At the GGA-PBEsol level, 2H-CuScO2 (P63/mmc) shows a G_Hill of 46.22 GPa, a Young's modulus E in the Hill approximation of 125.7 GPa, a C11 of 218.0 GPa, a C12 of 72.42 GPa and a C13 of 109.1 GPa.
At the r²SCAN level, Y2PdIn (#225) shows an E_form of -0.69 eV/atom.
At the r2SCAN, at 300 K with vibrations level, LuBi2O4I (#123) shows a V(300 K) from r2SCAN with phonon contributions of 18.47 Å^3/atom. As measured, LuBi2O4I (P4/mmm) has a volume of 17.89 Å³/atom (diffraction).
At the HSEsol level, Ba3Ge7S17 (#1) shows a theoretical E_gap of 2.56 eV.
According to GGA-PBE, a neutral Li vacancy in Li2MgMn3O8 (R-3m) (28-atom cell) has a net magnetic moment of the simulation cell (spin only) of 17 Bohr magnetons and a maximum site-projected spin moment of 2.834 Bohr magnetons.
At the r²SCAN level, Sr2MgUO6 (P21/c) shows a κ_L,max/κ_L,min (r2SCAN, 300 K) of 1.1, a r2SCAN phonon thermal conductivity κ_ph in the direction of poorest heat conduction at room temperature of 3.20 W m⁻¹ K⁻¹, a mean fractional phonon linewidth ⟨Γ/ω⟩ at room temperature from r²SCAN of 3.1 %, a largest principal value of the r2SCAN BTE lattice thermal conductivity tensor at room temperature of 3.65 W m⁻¹ K⁻¹, a thermal-conductivity-weighted median phonon mean free path at room temperature from r2SCAN BTE calculations of 24.6 nm and a mean κ_lat at room temperature with no phonon–isotope scattering (r2SCAN phonon BTE) of 3.40 W m⁻¹ K⁻¹.
At the GGA-PBEsol level, niobium phosphide (#109) (at 3 GPa) shows a (V − V_0)/V_0 of -1.475 %.
According to r2SCAN+D4, NbSeBr (#186) has an E_form of -1.06 eV/atom.
According to r2SCAN+rVV10, GeOF2 (P21/c) has an E_form of -2.31 eV/atom.
According to BEEF-vdW, magnesium molybdate (#113) has a magnetic moment per atom of 0.00 μ_B/atom.
According to MACE-MPA-0 (machine-learned potential), Heusler TiRu2Al (Fm-3m) has an average volume per atom of 14.3 Å^3/atom.
At the r²SCAN level, TaMoN2 (#187) shows an E_form of -0.77 eV/atom.
At the AMSET (r2SCAN's bands fitted to HSE06's, with spin-orbit coupling) level, GaAlS2 (P3m1) (temperature: 300, bands: hse06, carriers: holes, doping: 19) shows a μ_h (AMSET, 300 K) of 63 cm2/V·s, a hole mobility μ_h at room temperature along the second-highest-mobility axis (AMSET) of 12 cm2/V·s, a relative contribution of polar optical phonons to hole scattering in the pure crystal at room temperature of 64 %, an inverse hole lifetime due to polar phonons in the impurity-free crystal at room temperature of 31.2 per ps, a hole drift mobility μ computed using AMSET at a carrier density of 10¹⁹ cm⁻³ and 300 K of 32 cm2/V·s and a p-type conductivity at p = 10¹⁹ cm⁻³ and 300 K (AMSET) of 52 S/cm.
At the GGA-PBEsol level, face-centered cubic titanium (+0.8% biaxial strain in the (111) plane) shows a ρλ figure of merit for basal-plane transport of 5.240 10⁻¹⁶ Ω m², a ρ_0λ along c of 5.534 10⁻¹⁶ Ω m², an elastic strain energy of 1.295 meV per atom and a mean biaxial stress (tension positive) of 1.618 GPa.
According to linear response in PBEsol, Y2AsTe3 (#115) has an electron-phonon mass enhancement parameter λ of 0.34.
According to PET-OMat-S (machine-learned potential), L12 TiPt3 (Pm-3m) has a wavenumber of the lowest-lying optical phonon at the Brillouin zone centre (negative if imaginary) of 100.9 cm^-1.